First-principles data

Compound & Symmetry & System & experimental value & Theory & Remark & Result \\
\hline
Sn$_3$Ge$_8$Si & P3m1, trigonal & +6.75% [11$\bar{2}$0]/[0001] shear strain & - & DFT (LDA) & - & E$_{strain}$ 10.46 meV atom⁻¹; shear stress τ 1.915 GPa \\
(10$\bar{1}$1)-oriented Ru$_3$Hf$_2$Sb$_2$ surface & R3m, rhombohedral & Sb-terminated, with Ru, Hf, Ru, Sb and Ru beneath, from the bulk band edges & - & hybrid DFT (HSE06) & - & surface EA 3.22 eV \\
Cu2ZnSiS2Te2 & C2 & +1.5% biaxial strain in the (001) plane & - & DFT-PBEsol & - & lowest Γ-point phonon frequency excluding acoustic modes (imaginary reported as negative) 65.43 1/cm \\
NpTlK$_2$Cl$_6$ & P2$_1$/c, monoclinic & - & - & r²SCAN+U & - & hull distance 37 meV atom⁻¹; density 3.70 g cm⁻³ \\
CuF$_3$ & C2/m, monoclinic & biaxial ε$_∥$ = -2.4%, (001) plane & - & revM06 & - & magnetic moment 0.50 μB per atom \\
MgPd2PtO6 & Cmmm & at 300 K & - & DFT (r2SCAN) & - & a-axis lattice thermal conductivity 28 W/mK; lattice thermal conductivity along [010] 21 W/mK; c-axis phonon thermal conductivity k$_{ph}$ 27 W/mK \\
ZnCaOS & Cmc2$_1$, orthorhombic & - & - & r²SCAN shifted to the HSE06 gap & - & refractive index in the long-wavelength limit 2.05; high-frequency relative permittivity 4.21; index of refraction at 589 nm 2.11; zero-frequency electronic birefringence Δn(0) 0.108; optical birefringence at 589 nm 0.123; Abbe number V$_d$ 24 \\
LaS$_2$ & C2/m, monoclinic & - & - & DFT (r2SCAN) & - & calculated direct band gap 2.708 eV \\
UYSi$_2$O$_8$ & I$\bar{4}$m2, tetragonal & - & - & r²SCAN+U & - & in-plane electron effective mass m*$_{ab}$ 24 m_0 \\
Au$_3$CuY$_3$CaSi$_4$ & P$\bar{6}$m2, hexagonal & - & - & DFT (r2SCAN) & - & density 7.24 g cm⁻³; decomposition energy (negative if stable) 35 meV atom⁻¹; cohesive energy of the solid 4.74 eV/atom; total density of states (TDOS) at E$_F$ 0.54 per eV per atom \\
Cu6AgAu5 & C2/m & (001) surface & - & DFT (r2SCAN) & - & surface energy σ 1.07 J m⁻² \\
zinc-blende GaSb & F-43m & +2.4% biaxial strain in the (111) plane & unstrained GaSb (zincblende, F-43m): band gap 0.67 eV (300 K) & DFT (LDA) & - & calculated energy band gap 0.00 eV \\
Sr3CdBr6Cl2 & C2/m & - & - & r²SCAN+rVV10 & - & hull distance 89 meV atom⁻¹; cohesive energy of the solid 3.69 eV/atom; density 3.81 g cm⁻³ \\
ReIr3 & P63/mmc & - & - & DFT (LDA) & doubtful: it includes the strain energy of another functional's geometry & ΔH$_f$ -0.14 eV/atom \\
MnCo & P3m1, trigonal & biaxial ε$_∥$ = +2.4%, (10$\bar{1}$0) plane & - & DFT-PBEsol & - & DOS near E$_F$ (about ±0.2 eV) 1.389 states/eV per atom; ⟨v$_F$⟩ 2.463 10⁵ m/s; spin polarization P close to the Fermi level -5.87 %; maximum local spin moment 1.364 μB; mean biaxial stress (tension positive) 9.607 GPa \\
V$_2$Ti$_4$O$_{11}$ & P$\bar{1}$, triclinic & temperature: 300 & - & Boltzmann equation in r²SCAN+U & - & r2SCAN+U average phonon linewidth-to-frequency ratio at 300 K 3.6 %; coherence fraction κ$_C$/κ$_L$ at 300 K (r2SCAN+U, BTE) 27.60 % \\
Ti6O & P-31c & (11-24) surface & - & DFT (r2SCAN) & - & surface energy σ 2.31 J m⁻² \\
Bi$_{12}$GeO$_{20}$ & I23, cubic & - & bulk modulus 63 GPa (powder, synchrotron X-ray diffraction under pressure) & BEEF-vdW & - & bulk modulus K 49 GPa \\
BaSrAlNbO6 & F-43m & - & - & PET-OMAD-S (machine-learned potential) & doubtful: the cell and its end members may not have kept one structure & mixing enthalpy with respect to Fm$\bar{3}$m Sr$_2$AlNbO$_6$ and Fm$\bar{3}$m Ba$_2$AlNbO$_6$ 7.088 meV atom⁻¹ \\
AgMg$_3$Ba$_2$Ge$_4$ & P$\bar{4}$m2, tetragonal & - & - & DFT (r2SCAN) & - & R at λ = 450 nm 46 %; R at λ = 550 nm 36 %; R at λ = 633 nm 29 %; R at λ = 650 nm 29 % \\
BiAuSrBa & F$\bar{4}$3m, cubic & - & - & r²SCAN and r²SCAN+rVV10 & - & largest component of the Pockels tensor 1.28 pm/V; maximum n³r 105 pm/V; maximum electro-optic figure of merit n³r/ε (ε along the field) 3.50 pm/V; index of refraction (n) 4.355 \\
Be$_2$ZnSe$_3$ & Cc, monoclinic & - & - & DFT (r2SCAN) & - & zz component of the Zn electric-field-gradient tensor in its principal axis system 0.66 ×10²¹ V/m²; asymmetry parameter of the electric field gradient at Zn 0.50; Zn NQCC (absolute value) 1.93 MHz; max. NQR freq. (Zn) 0.555 MHz \\
WAg$_2$Se$_4$ & I$\bar{4}$2m, tetragonal & - & - & DFT (LDA) & - & CBM effective mass 0.46 m_0 \\
VTe$_2$ & R3m, rhombohedral & - & - & DFT (LDA) & - & DOS near E$_F$ (about ±0.2 eV) 0.619 states/eV per atom; ⟨v$_F$⟩ 2.116 10⁵ m/s; spin polarization P close to the Fermi level -28.93 %; maximum local spin moment 0.747 μB \\